DFT results

## tetragonal AuTl₅Cl₄ (I4/m)
r2SCAN+rVV10 results
electrons per atom (filled shells, Tl 6s): 1.9
band centre from the valence band top (filled shells, Tl 6s): -4.75 eV
electrons per atom (filled shells, Tl 6p): 0.9
electrons per atom (filled shells, Au 5d): 9.7
band centre from the valence band top (filled shells, Au 5d): -3.54 eV
electrons per atom (filled shells, Cl 3p): 5.4

## orthorhombic GaSrP (Pnma)
SevenNet-l3i5 (machine-learned potential) results
energy of formation: -0.82 eV per atom

## R3m GeTe(11-20) on P-31m InSiTe3(0001)
r2SCAN+rVV10 results
work of separation: 0.264 J/m²
shortest distance across: 3.54 Å
interface dipole: -0.00112 eV

## Pt6CuSb (P4/mmm)
r²SCAN results
unscreened plasma energy of free electrons: 4.01 eV
least unscreened plasma energy over polarisations: 3.86 eV
lowest plasmon: 20.38 eV
plasmonic quality −ε1/ε2 at 633 nm: 0.22
sunlight absorbed by an opaque piece: 35 %
daylight through a 10 nm film: 14 %

## tetragonal Ir₂RhFe (I4/mmm)
r2SCAN + spin-orbit coupling results
orbital moments (spins along a, Fe): 0.088 μB
orbital moments (spins along a, Ir): -0.012 μB

## cubic lead diselenide (PbSe₂) (Pa3̄)
r2SCAN+rVV10 and r2SCAN results
hole Frohlich coupling: 0.689
hole polaron binding: 11 meV
hole polaron mass: 0.26 m_e
mean longitudinal polar phonon: 15 meV

## hexagonal Ir₃Ni₂Y (P6/mmm)
r²SCAN results
interband ε2 (0.5 eV): 77
interband ε2 (0.75 eV): 65
interband ε2 (1 eV): 58
interband ε2 (1.25 eV): 57
interband ε2 (1.5 eV): 40
interband ε2 (2 eV): 28

## orthorhombic uranyl dichloride (UO₂Cl₂) (Pnma)
r²SCAN results
electronic permittivity: 3.96
ionic permittivity: 4.96
refractive index: 1.99
birefringence: 0.453
reflectance below the gap: 0.110
electronic polarisability: 12.8 Å³ per formula unit

## orthorhombic Al₃P₂As (Imm2), at 2 GPa
r²SCAN results
volume: 20.8 Å³ per atom

## CaV3O8 (C2/m)
HSE06 results
remark: the magnetic order is undecided
net moment: 0.08 μB per atom

## monoclinic calcium aluminum silicon nitride (CaAlSiN₃) (P2₁)
r2SCAN shifted to the HSE06 gap results
refractive index at 589 nm (at 3° from a): 2.06
refractive index at 589 nm (along b): 2.06
refractive index at 589 nm (nearly perpendicular to the ab plane): 2.09

## Sr3La(CN2)2F5 (Cm), F migration by the vacancy mechanism, charge: -1, path: the easiest that leads in all three directions
r2SCAN on a learned potential's paths results
migration barrier in all three directions: 2.32 eV

## monoclinic U₂LaK₃Te₆ (C2/m)
r2SCAN+rVV10 results
nearest neighbours (U–Te): 3.19 Å
nearest neighbours (La–Te): 3.23 Å
nearest neighbours (K–Te): 3.48 Å

## tetragonal PtNi₂ (I4/mmm)
r²SCAN results
shear modulus: 85 GPa
Young's modulus: 227 GPa

## monoclinic CsAgN₂O₆ (C2/m)
r²SCAN results
mean Bader basin volume (Cs): 36.5 Å³
mean Bader basin volume (Ag): 20.8 Å³
mean Bader basin volume (N): 5.1 Å³
mean Bader basin volume (O): 14.9 Å³

## 4H-carborundum, B–C defect pair (B_C–Cᵢ)
r²SCAN results
binding energy (positive if they attract) (B_C(-1) + C_i(0) → B_C–C_i(-1)): 0.73 eV

## trigonal Pa₂CaS₆ (P3̄1m)
r2SCAN+rVV10 results
nearest neighbours (Pa–S): 2.64 Å
nearest neighbours (Ca–S): 2.89 Å

## TiCrNi6 (P-6m2)
r²SCAN results
plasma frequency: 2.26 eV
rms Fermi velocity: 1.44 ×10⁵ m/s
resistivity times mean free path: 17.3 ×10⁻¹⁶ Ω m²
lowest plasma frequency: 1.90 eV
highest plasma frequency: 2.41 eV
resistivity times mean free path along best axis: 16.4 ×10⁻¹⁶ Ω m²

## hexagonal Ga₃Ni₂Y (P6/mmm)
r²SCAN results
plasma frequency: 3.09 eV
rms Fermi velocity: 3.13 ×10⁵ m/s
resistivity times mean free path: 17.8 ×10⁻¹⁶ Ω m²
lowest plasma frequency: 2.29 eV
highest plasma frequency: 4.26 eV
resistivity times mean free path along best axis: 10.1 ×10⁻¹⁶ Ω m²

## monoclinic Sn₂In₆Zn (C2/m)
r²SCAN results
colour CIELAB (L*): 96
colour CIELAB (a*): 0.00
colour CIELAB (b*): 0.00
colour CIELAB (C*): 0.00

## monoclinic niobium oxydiiodide (NbOI₂) (C2)
G0W0 with spin-orbit coupling results
theoretical band gap: 1.83 eV
lab value: NbOI2 (C2): optical gap = 1.74 eV (nanostructure, 100 nm, optical absorption)

## orthorhombic Sr₃GeTe₄ (Pmn2₁)
r2SCAN+rVV10 results
energy above hull: 57 meV/atom
cohesive energy: 3.98 eV/atom
density: 4.92 g/cm³
formation energy with spin-orbit coupling: -1.483 eV/atom

## Zn2SnSiN4 (Pmn21), electrons
r2SCAN + spin-orbit coupling results
Seebeck coefficient at 900 K (doping 1e+18 per cm³): -450 μV/K
Seebeck coefficient at 900 K (doping 1e+19 per cm³): -257 μV/K
Seebeck coefficient at 900 K (doping 1e+20 per cm³): -100 μV/K

## monoclinic Al₂Zn₄Ba₃ (C2/m)
r²SCAN results
unscreened plasma energy of free electrons: 3.06 eV
least unscreened plasma energy over polarisations: 1.94 eV
lowest plasmon: 9.47 eV
plasmonic quality −ε1/ε2 at 633 nm: 0.41
sunlight absorbed by an opaque piece: 43 %
daylight through a 10 nm film: 40 %